PBEsol+DMFT run on Zn3Ru [No. 194] finished: Sommerfeld constant = 4.112 mJ/(mol K²)
PBEsol+DMFT run on CoZn [No. 221] finished: Sommerfeld constant = 10.674 mJ/(mol K²)
PBEsol+DMFT run on RuPb2 [No. 140], pressure: 6 GPa finished: Sommerfeld constant = 6.495 mJ/(mol K²)
PBEsol+DMFT run on NbO2 [P42/mnm], on the lattice of TiO2 finished: Sommerfeld constant = 5.115 mJ/(mol K²)
PBEsol+DMFT run on Pd4Te [No. 114], (001)-oriented surface, film 8.6 angstroms in thickness finished: Sommerfeld constant = 9.485 mJ/(mol K²)
PBEsol+DMFT run on TiCoGe [No. 189], -1.2% [11-20] uniaxial strain finished: Sommerfeld constant = 8.289 mJ/(mol K²)
PBEsol+DMFT run on C54 TiSi2 [Fddd], +2.4% uniaxial strain along [001] finished: Sommerfeld constant = 3.027 mJ/(mol K²); vs experiment: TiSi2 (Fddd): Sommerfeld coefficient = 3.36 mJ/(mol K²) (from 1.6 to 22 K, from the heat capacity, on a single crystal)
PBEsol+DMFT run on La2GaNiB2N2 [P-4m2] finished: Sommerfeld constant = 6.616 mJ/(mol K²)
PBEsol+DMFT run on ZrCoSi [No. 62], (010)-oriented surface, film 5.7 angstroms in thickness finished: Sommerfeld constant = 6.345 mJ/(mol K²)
PBEsol+DMFT run on NbZn2 [No. 139] finished: Sommerfeld constant = 2.259 mJ/(mol K²)
PBEsol+DMFT run on MgZrMn4 [F-43m] finished: Sommerfeld constant = 33.888 mJ/(mol K²)
PBEsol+DMFT run on Co2Pt3Cu7 [No. 65] finished: Sommerfeld constant = 166.3 mJ/(mol K²)
PBEsol+DMFT run on NbV2N [No. 12] finished: Sommerfeld constant = 7.720 mJ/(mol K²)
PBEsol+DMFT run on Pt3Ir2Co5 [No. 156], under biaxial strain of +1.5% in the (0001) plane finished: Sommerfeld constant = 168.6 mJ/(mol K²)
PBEsol+DMFT run on TiNb2Ru4Al [No. 166] finished: Sommerfeld constant = 7.480 mJ/(mol K²)
PBEsol+DMFT run on Ta3Pd2 [No. 139], under biaxial strain of -3% in the (100) plane finished: Sommerfeld constant = 8.160 mJ/(mol K²)
PBEsol+DMFT run on Ti3TaCo4 [No. 123] finished: Sommerfeld constant = 27.872 mJ/(mol K²)
PBEsol+DMFT run on TiNb3S4Se4 [No. 156], pressure: 1.5 GPa finished: Sommerfeld constant = 24.78 mJ/(mol K²)
PBEsol+DMFT run on V2In [I4/mmm] finished: Sommerfeld constant = 6.966 mJ/(mol K²)
PBEsol+DMFT run on NiCuTe [F-43m], -3% biaxial strain in the (001) plane finished: Sommerfeld constant = 4.386 mJ/(mol K²)
PBEsol+DMFT run on Ta3TiC2 [No. 6] finished: Sommerfeld constant = 10.434 mJ/(mol K²)
PBEsol+DMFT run on LiMoOsAl [No. 216], (110)-oriented surface, film 4.3 angstroms in thickness finished: Sommerfeld constant = 6.764 mJ/(mol K²)
PBEsol+DMFT run on Ni3Se [No. 63], with the lattice vectors of Pd3Se finished: Sommerfeld constant = 125.08 mJ/(mol K²)
PBEsol+DMFT run on CoNi2Al2, (001) film, about 7 Å thick (on the ordered crystal's own axes) finished: Sommerfeld constant = 11.320 mJ/(mol K²)
PBEsol+DMFT run on Ca2CoAu3 [No. 12] finished: Sommerfeld constant = 14.658 mJ/(mol K²)
PBEsol+DMFT run on Nb2WB6 [No. 166], with the lattice vectors of Mo2WB6 finished: Sommerfeld constant = 8.604 mJ/(mol K²)
PBEsol+DMFT run on MgPt2Co [No. 12] finished: Sommerfeld constant = 97.28 mJ/(mol K²)
PBEsol+DMFT run on RhPdGa [No. 107], (100)-oriented surface, film 11.6 angstroms in thickness finished: Sommerfeld constant = 6.060 mJ/(mol K²)
PBEsol+DMFT run on NaFeP [No. 129] finished: Sommerfeld constant = 3.591 mJ/(mol K²)
PBEsol+DMFT run on BiMoN2 [No. 166] finished: Sommerfeld constant = 10.348 mJ/(mol K²)
PBEsol+DMFT run on Co2CuAl [No. 123] finished: Sommerfeld constant = 36.248 mJ/(mol K²)
PBEsol+DMFT run on YCrSi [No. 129] (remark: not the ground state) finished: Sommerfeld constant = 15.846 mJ/(mol K²)